{"formula": "zincblende SZn", "case": "-3% uniaxial strain along [001]", "lab value": "SZn (sphalerite, F-43m): band gap 3.8 eV (p-type)", "xc": "r2SCANh", "computed minimum vertical band gap [eV]": 3.321}
{"formula": "SiGe", "sg": "P-4m2", "xc": "HSE06", "computed minimum vertical band gap [eV]": 1.168, "median optical transition energy [eV]": 4.606}
{"formula": "tetragonal Ba3N2OZn", "sg": "P4/mmm", "xc": "PBE0", "computed minimum vertical band gap [eV]": 1.988}
{"formula": "tetragonal As5BGa4", "sg": "I-4m2", "case": "+1% uniaxial strain along [100]", "xc": "PBEsol+D3", "computed minimum vertical band gap [eV]": 0.480}
{"formula": "SrTe", "sg": "P63/mmc", "case": "-1.2% uniaxial strain along [11-20]", "lab value": "unstrained SrTe (Fm-3m): smallest direct gap 3.6 eV (optical spectroscopy)", "xc": "revPBE0", "computed minimum vertical band gap [eV]": 3.581}
{"formula": "tetragonal MgSSe4Zn4", "sg": "I-4m2", "case": "-2% uniaxial strain along [001]", "xc": "r2SCAN", "computed minimum vertical band gap [eV]": 2.202}
{"formula": "orthorhombic AlBN2", "sg": "Pmn2_1", "xc": "sX-LDA", "computed minimum vertical band gap [eV]": 5.681}
{"formula": "hexagonal Ga2STe", "sg": "P6_3mc", "case": "at 1 GPa", "xc": "DD-r2SCANH", "computed minimum vertical band gap [eV]": 1.698}
{"formula": "monoclinic Ge3SrTe4", "sg": "Pm", "case": "on the lattice of BaGe3Te4", "xc": "SCAN0", "computed minimum vertical band gap [eV]": 1.736, "median optical transition energy [eV]": 4.108}
{"formula": "MgCd2Se2Te", "sg": "P3m1", "case": "(11-20) surface, 6.6 Å film", "xc": "HSE06", "computed minimum vertical band gap [eV]": 2.591}
{"formula": "monoclinic Na2S4SnZr", "sg": "P2/m", "xc": "r2SCAN0", "computed minimum vertical band gap [eV]": 1.209}
{"formula": "orthorhombic O4Ra3Sr", "sg": "Cmmm", "xc": "HISS+SOC", "computed minimum vertical band gap [eV]": 3.248}
{"formula": "BaSi4O9", "sg": "C2", "case": "on the lattice of PbSi4O9", "xc": "evGW@r2SCAN", "computed minimum vertical band gap [eV]": 8.074}
{"formula": "monoclinic CdO6Sr2Te", "sg": "C2/m", "lab value": "CdO6Sr2Te (P21/c): band gap 3.8 eV (powder, diffuse reflectance)", "xc": "HSE06", "computed minimum vertical band gap [eV]": 3.546}
{"formula": "trigonal Al2MgO6Ti", "sg": "P-3m1", "xc": "HSEsol", "computed minimum vertical band gap [eV]": 1.209}
{"formula": "tetragonal Cd2SeTe2Zn", "sg": "I-4m2", "case": "+3.6% shear strain between [001] and [100]", "xc": "HSE06", "computed minimum vertical band gap [eV]": 1.427, "strain-induced change in total energy [meV/atom]": 3.076, "shear component of the stress tensor [GPa]": 0.881}
{"formula": "Pb2CdS2Se", "sg": "Cm", "xc": "HSE06", "computed minimum vertical band gap [eV]": 1.653}
{"formula": "orthorhombic O5Ta2", "sg": "Cmmm", "case": "+2% biaxial strain in the (001) plane, other dimensions held", "lab value": "unstrained O5Ta2 (Amm2): band gap 4.0 eV (powder, diffuse reflectance)", "xc": "rMGGAC", "computed minimum vertical band gap [eV]": 3.407}
{"formula": "thortveitite-type Ge2O7Sc2", "case": "-0.75% biaxial strain in the (100) plane", "xc": "DSH+SOC", "computed minimum vertical band gap [eV]": 8.026}
{"formula": "rhombohedral BaHf2O6Sr", "sg": "R3", "xc": "HSE06", "computed minimum vertical band gap [eV]": 6.103}
{"formula": "NaNbF6", "sg": "Fm-3m", "case": "on the lattice of InNbF6", "xc": "HSE06", "computed minimum vertical band gap [eV]": 7.750}
{"formula": "monoclinic GaInN2", "sg": "Cm", "lab value": "In0.5Ga0.5N (alloy, wurtzite, P63mc): band gap 1.75 eV (film, 295 K, optical absorption)", "xc": "HSE06", "computed minimum vertical band gap [eV]": 1.595}
{"formula": "monoclinic F2H18N2PdSn6", "sg": "C2/m", "xc": "r2SCAN+SOC", "computed minimum vertical band gap [eV]": 2.432}
{"formula": "wurtzite BeO", "case": "-1% biaxial strain in the (10-10) plane", "lab value": "unstrained BeO (wurtzite, P63mc): band gap 10.6 eV", "xc": "rMS-RPBEl", "computed minimum vertical band gap [eV]": 7.931}
{"formula": "Ba2HfZrF12", "sg": "C222", "case": "+1% biaxial strain in the (100) plane", "xc": "PBEsol", "computed minimum vertical band gap [eV]": 6.524}
{"formula": "tetragonal Hg4MgSe2Te3", "sg": "I-4m2", "xc": "B3LYP", "computed minimum vertical band gap [eV]": 0.510}
{"formula": "tetragonal AsCd4ISe2", "sg": "I-42m", "xc": "PBEsol", "computed minimum vertical band gap [eV]": 0.349}
{"formula": "rhombohedral AgBC4N3P", "sg": "R3m", "case": "+2.4% uniaxial strain along [11-20]", "xc": "PBE0-1/3", "computed minimum vertical band gap [eV]": 6.585}
{"formula": "orthorhombic Ag2GeHgSe4", "sg": "Pmn2_1", "xc": "HSE06", "computed minimum vertical band gap [eV]": 0.593}
{"formula": "Y2CSe", "sg": "P63/mmc", "xc": "HSE12s", "computed minimum vertical band gap [eV]": 1.003}
{"formula": "post-perovskite MgO3Si", "case": "+2.4% uniaxial strain along [100]", "lab value": "unstrained MgO3Si (enstatite, Pbca): band gap 8.8 eV (300 K, normal-incidence specular reflectance)", "xc": "AK13", "computed minimum vertical band gap [eV]": 6.184}
{"formula": "rhombohedral Cl6GeK2Zn", "sg": "R3", "case": "+3% biaxial strain in the (10-10) plane, other dimensions held", "xc": "HSE06", "computed minimum vertical band gap [eV]": 4.901, "strain-induced change in total energy [meV/atom]": 3.279, "average in-plane stress (tensile positive) [GPa]": 0.476}